The electron affinity of molybdenum is 0.75 eV. For europium, the electron affinity is 0.12 eV. Osmium's electron affinity is 1.08 eV. The element platinum has an electron affinity of 2.13 eV.